Cd2Cu5O8 in Immm was studied in DFT-r2SCAN, where its volume equals 13.5 Å³ per atom.

B2PSb in R3m was studied in LAK, where its volume equals 15.2 Å³ per atom.

Within PET-OMAD-S (machine-learned potential), beryllium hydride in P4_2/mnm is found to have a volume of 5.6 Å³ per atom. In the lab, BeH2 (Ibam) shows a volume of 8.09 Å³/atom (diffraction).

β-mercury sulfide in F-43m was studied in DFT-PBE, where its volume equals 27.0 Å³ per atom. When it is measured, the volume is 25.05 Å³/atom (diffraction).

Within DFT-PBEsol, CsCl-type AlIr (at 5 GPa) is found to have a volume of 13.1 Å³ per atom.

HfSn(PO4)2 in P1 was studied in DFT-PBE, where its volume equals 15.8 Å³ per atom.

Within DFT-r2SCAN, niobium indium carbide MAX phase is found to have a volume of 15.8 Å³ per atom.

CuGeTeO6 in Pc was studied in DFT-r2SCAN, where its volume equals 10.3 Å³ per atom.

Within DFT-PBE, α-tantalum hemicarbide is found to have a volume of 13.9 Å³ per atom. Measurements on Ta2C (P-3m1) find a volume of 13.77 Å³/atom (293 K, diffraction).

Within DFT-PBE, rock-salt barium sulfide in Fm-3m is found to have a volume of 33.5 Å³ per atom. In the lab, it shows a volume of 32.58 Å³/atom (diffraction).

NiWP2 in P6_3/mmc was studied in r²SCAN+rVV10, where its volume equals 13.3 Å³ per atom.

Within PBE+D3(BJ), C in Fd-3m (+1% biaxial strain in the (001) plane) is found to have a volume of 5.8 Å³ per atom. Experiment gives unstrained C (Fd-3m) a volume of 5.67 Å³/atom (313 K, diffraction).

CaC2 in I4/mmm (+2.4% biaxial strain in the (100) plane) was studied in PET-OMAD-S (machine-learned potential), where its volume equals 16.0 Å³ per atom. In experiments on unstrained CaC2 (P-1), the volume is 16.32 Å³/atom (diffraction).

S2O7I6Cl4 in P1 was studied in r²SCAN+D4, where its volume equals 27.6 Å³ per atom.

lithium chromium titanate in Imma was studied in DFT-r2SCAN, where its volume equals 10.2 Å³ per atom.

beryllium telluride in F-43m (+1% uniaxial strain along [111]) was studied in DFT-PBEsol, where its volume equals 22.2 Å³ per atom.

La5Ni8Cu4 in I-4m2 was studied in DFT-r2SCAN, where its volume equals 17.1 Å³ per atom.

PaKCl6 in F-43m was studied in r²SCAN+rVV10, where its volume equals 32.7 Å³ per atom.

fergusonite lanthanum niobate in C2/c (at 8 GPa) was studied in DFT-PBEsol, where its volume equals 12.8 Å³ per atom. Measurements on LaNbO4 (C2/c) at ambient pressure find a volume of 13.95 Å³/atom (diffraction).

SrCaAt4 in P2/m was studied in r²SCAN+rVV10, where its volume equals 46.6 Å³ per atom.

Cs2TlFeF6 in Fm-3m was studied in r²SCAN+U, where its volume equals 19.6 Å³ per atom.

hexagonal lithium phosphide in P6_3/mmc was studied in PBE+D3, where its volume equals 13.9 Å³ per atom. Experimentally, it has a volume of 14.63 Å³/atom (167 K, diffraction).

Within DFT-PBEsol, YBi2O4Cl in P4/mmm is found to have a volume of 16.3 Å³ per atom. Measurements on it find a volume of 16.46 Å³/atom (diffraction).

KMnFeP2 in Cmme was studied in r²SCAN+rVV10, where its volume equals 20.2 Å³ per atom.

Within r²SCAN+D4, HgAg2SI2 in Cmc2_1 is found to have a volume of 31.1 Å³ per atom. In experiments on HgAg2SI2 (Cmc21), the volume is 30.60 Å³/atom (diffraction).

Within BEEF-vdW, AcLiH3 in Pm-3m is found to have a volume of 12.3 Å³ per atom.

hexagonal La2O2S in P-3m1 (+2.4% biaxial strain in the (0001) plane) was studied in DFT-PBEsol, where its volume equals 19.8 Å³ per atom. Experimentally, unstrained La2O2S (P-3m1) has a volume of 19.70 Å³/atom (diffraction).

Within DFT-PBEsol, InLi2Mg in Fm-3m is found to have a volume of 18.2 Å³ per atom.

tantalum borate in I4_1/a was studied in DFT-r2SCAN, where its volume equals 8.1 Å³ per atom. As measured, TaBO4 (I41/amd) has a volume of 8.82 Å³/atom (diffraction).

3R-CuLaO2 was studied in DFT-PBEsol, where its volume equals 17.7 Å³ per atom. In experiments on CuLaO2 (R-3m), the volume is 18.10 Å³/atom (diffraction).

GaCoCa2O5 in P1 was studied in r²SCAN+U, where its volume equals 12.1 Å³ per atom.

Zr2TiCu3 in R-3m was studied in DFT-r2SCAN, where its volume equals 16.0 Å³ per atom.